| Compound | Space group | Case | Method | Remark | Result | experimental value |
|---|---|---|---|---|---|---|
| Cu4KAsS4 | P21, monoclinic | Co_As, growth conditions most conducive to defect formation | r2SCAN with HSE06 band edges | further charges may be stable | formation energy ΔEf with the Fermi level at the center of the bandgap 1.60 eV | - |
| diamond-cubic elemental silicon | - | diffusion of the Sn_Si-V_Si complex, neutral | RPA+ on HSE06's orbitals | In r2SCAN, at the lowest form, the triplet lies only +0.04 eV from the closed shell before it relaxes, and it has a path only in the smaller cell; The program warned of gap_may_close; this method missed its lab check | migration energy for three-dimensional diffusion 1.58 eV | - |
| CuInS2 (copper indium disulfide) | R3m, rhombohedral | - | r²SCAN | - | DOS-weighted average of E − E_VBM over occupied S 3p states -3.73 eV | - |
| SmSF | P4/nmm, tetragonal | at 4 gigapascals | MACE-MPA-0 (machine-learned potential) | - | average volume per atom 17 Å^3/atom | SmSF (P4/nmm) at ambient pressure: volume = 17.29 Å³/atom (diffraction) |
| Sr3Ir4Ge4 | Immm | - | r²SCAN | - | N(EF) including spin-orbit coupling 0.44 per eV per atom | - |
| LaFe2SnO6 | P1 | 119Sn Mössbauer spectrum | r²SCAN | - | Sn IS vs. CaSnO3 or SnO2 0.32 mm/s; tin quadrupole splitting Δ -0.32 mm/s; main component Vzz of the EFG tensor at Sn 3.78 ×10²¹ V/m²; electric field gradient asymmetry η at the tin nucleus 0.20 | - |
| ScSbSe3 | R3m | holes | HSE06 with spin–orbit coupling | - | Seebeck coefficient (1e+18 cm⁻³ doping, 300 K) 426 μV/K; Seebeck coefficient (1e+19 cm⁻³ doping, 300 K) 233 μV/K; Seebeck coefficient (1e+20 cm⁻³ doping, 300 K) 88 μV/K; Seebeck coefficient (1e+21 cm⁻³ doping, 300 K) 21 μV/K | - |
| ZnGeAsP | Cc, monoclinic | - | HSE06 with spin–orbit coupling | - | intrinsic S(900 K) along the σ_max axis -215 μV/K; S (undoped, second-best conducting axis, 900 K) -239 μV/K; thermopower S at 900 K (undoped, direction of third-highest electrical conductivity) -243 μV/K | - |
| RhY3Sb3 | P3m1, trigonal | - | r²SCAN | - | crystallographic density Dx 6.39 g cm⁻³; formation energy with respect to competing phases 43 meV per atom; cohesive energy per atom 4.87 eV atom⁻¹; total density of states (TDOS) at EF 0.34 per eV per atom | - |
| RuMg8 | I4/mmm, tetragonal | - | r²SCAN | - | plasma energy 3.99 eV; Fermi velocity vF (rms) 6.58 ×10⁵ m/s; ρλ 21.8 ×10⁻¹⁶ Ω m²; ħω_p,min 3.82 eV; ħω_p (max) 4.31 eV; electrical resistivity times electron mean free path (ρ·λ) for transport along the best axis 19.8 ×10⁻¹⁶ Ω m² | - |
| Ti9ZnGa2 | P4/mmm | - | r²SCAN | - | plasma energy 2.48 eV; Fermi velocity vF (rms) 2.05 ×10⁵ m/s; ρλ 17.6 ×10⁻¹⁶ Ω m²; ħω_p,min 2.48 eV; ħω_p (max) 2.49 eV; electrical resistivity times electron mean free path (ρ·λ) for transport along the best axis 17.5 ×10⁻¹⁶ Ω m² | - |
| Zn2PdHf | F-43m, cubic | - | r²SCAN | - | avg. Bader charge (Hf) 1.57 e; avg. Bader charge (Pd) -1.25 e; avg. Bader charge (Zn) -0.16 e | - |
| VNb2TaN4 | Pmm2, orthorhombic | ε_biax = +3% in the (001) plane | r²SCAN | - | average volume per atom 11 Å^3/atom | - |
| PtCa2P | Amm2, orthorhombic | - | r²SCAN | - | N(EF) including spin-orbit coupling 0.55 per eV per atom; cohesive energy per atom with spin-orbit coupling (SOC) 4.26 eV atom⁻¹ | - |
| Au2KPSe4 | I222, orthorhombic | at 6 gigapascals | BEEF-vdW | - | average volume per atom 24 Å^3/atom | - |
| ZnCdMg2Se4 | R3m, rhombohedral | - | r²SCAN | - | directionally averaged hole effective mass (harmonic mean) 0.601 m_e | - |